| crystal | space group | system | functional | remark | result | experimental value |
|---|---|---|---|---|---|---|
| Fe2CrO4 (chromium ferrite) | Imma | - | r2SCAN+U | - | magnetization M 0.3 μ_B/atom | Fe2CrO4 (spinel, Fd-3m): saturation moment per atom 0.343 μB |
| In1 N7 Y7 | P4/mmm | - | r2SCAN, for its lowest face | - | surface energy 0.37 J m-2; work function Φ 3.44 eV | - |
| Cs8Au3Cl4 | C2/m | - | r2SCAN+rVV10 | - | mean Bader charge on cesium atoms 0.78 e; mean Bader charge on gold atoms -0.82 e; mean Bader charge on chlorine atoms -0.86 e | - |
| Cs2 Pa2 S7 Sr1 | I4/mmm | - | r2SCAN+rVV10 | - | mean atomic volume 31 A^3/atom | - |
| Ca6 Ga1 In1 | I4/mmm | - | r2SCAN | - | magnitude of e²qQ/h at the Ga site 9.17 MHz; highest Ga NQR frequency 4.59 MHz | - |
| Nb1 W3 | Immm | - | PBEsol | - | K_0 286 GPa | - |
| Al2 O15 Ti7 | C2/m | double counting: fixed, bands: r2scan, kelvin: 600 | r2SCAN+DMFT at 600 K with a fixed double counting | - | relative change in resistivity for a tenfold reduction in the assumed scattering rate 65 % | - |
| Na5PuO6 | C2/m | - | r2SCAN | - | largest phonon frequency in the Brillouin zone 671 1/cm; phonon band center 294 1/cm; Debye temperature from the mean lattice vibrational frequency 563 K; largest phonon band gap 25 1/cm; zero-point vibrational energy 54.6 meV/atom; specific heat c_v at 298 K 0.546 J/(g K) | - |
| In5 P3 S3 | Pmm2 | temperature: 300 | Boltzmann equation in PET-MAD, on a structure that the potential relaxed and DFT didn't | - | MLIP-BTE fraction of phonon thermal conductivity arising from intermode tunneling at room temperature 0.69 %; four-phonon scattering fraction for heat-carrying phonons at room temperature (BTE, MLIP) 19.5 %; Λ_50 at room temperature (phonon BTE, MLIP) 107.0 nm; aa component of the lattice thermal conductivity tensor at room temperature (phonon Boltzmann equation, ML interatomic potential) 13.28 W/(m·K); lattice contribution to the thermal conductivity along b at room temperature (Boltzmann transport, ML interatomic potential) 5.01 W/(m·K); lattice thermal conductivity along the c axis at room temperature (BTE, MLIP) 7.50 W/(m·K) | - |
| Pt3 Sn1 Sr2 | R-3m | using the Sr2Rh3Sn cell parameters | r2SCAN | - | nearest-neighbor distance averaged over all atoms 2.853 Å; Pt-site bond length averaged over the 12 nearest neighbours 3.040 Å | - |
| Au4 Cu1 Mg1 | C2/m | - | r2SCAN | - | ρλ along the worst axis 12.7 ×10⁻¹⁶ Ω m² | - |
| Au2 Sr2 Zn3 | C2/m | - | r2SCAN | - | shear modulus 22.3 GPa; E-modulus 58.9 GPa; Poisson's coefficient ν 0.32; volumetric mass density 7.93 g/cm^3; inverse volume compressibility 53.3 GPa; A_U 0.77 | - |
| GeF4 (germanium tetrafluoride) | C2/c | under biaxial strain of +3% in the (010) plane, other dimensions fixed | r2SCAN+D3(BJ) | - | strain energy per atom 2.050 meV/atom; half-trace of the in-plane stress tensor (compression negative) 0.698 GPa | - |
| Ba1 Sn2 Zn2 | P4/nmm | - | r2SCAN | - | K_0 50 GPa | - |
| As1 Cr2 | P4/nmm | - | r2SCAN | - | magnetization M 0.0 μ_B/atom | - |
| Au1 Ca4 In1 Pb2 | R-3m | - | r2SCAN | - | principal component of the electric field gradient at the indium site -1.97 ×10²¹ V/m²; EFG asymmetry (In) 0.00; magnitude of e²qQ/h at the In site 36.7 MHz; highest In NQR frequency 6.11 MHz | - |
| Ag5 Pt7 | P2/m | - | TM | - | calculated energy gap 0.0 eV | - |
| H4 N2 Sr1 | I41/amd | - | SevenNet-0 (machine-learned potential) | - | mean atomic volume 12 A^3/atom | volume 11.58 Å³/atom (diffraction) |
| Ga2O3 glass | - | Ge_Ga defect, site average, Fermi energy at the valence band maximum, relative to elemental Ge and α-Ga | r2SCAN | the same calculation in HSE06 failed its lab check; a learned potential made the glass | defect formation energy (q = +1) -0.71 eV; defect formation energy (q = 0) 2.31 eV; defect formation energy (q = -1) 4.68 eV | - |
| Al2 B2 Ga1 In1 Sb6 | C2 | - | PET-OMAD-S (machine-learned potential) | - | mean atomic volume 26 A^3/atom | - |
| Mn5 W1 | F-43m | - | r2SCAN | - | largest sphere-integrated spin magnetic moment 3.64 μ_B | - |
| Rh3 W2 Zn1(110) slab | P4/mmm | 5.9 Å slab | HSEsol | - | DOS near E_F (about ±0.2 eV) 0.523 states/eV per atom | - |
| Ag1 F6 Mg1 Na2 | P21/c | - | r2SCAN shifted to the HSE06 gap | - | long-wavelength refractive index 1.50; ion-clamped dielectric constant 2.24; RI at 589 nm 1.52; birefringence Δn at long wavelengths 0.125; birefringence (λ = 589 nm) 0.152; V_d 24 | - |
| film of Sr2Nb5O9(001) (P4/mmm) on SiB3(010) (Imma) | - | - | r2SCAN+rVV10 | - | shortest interatomic distance across the interface 1.73 Å; potential step due to the interface dipole -3.43 eV | - |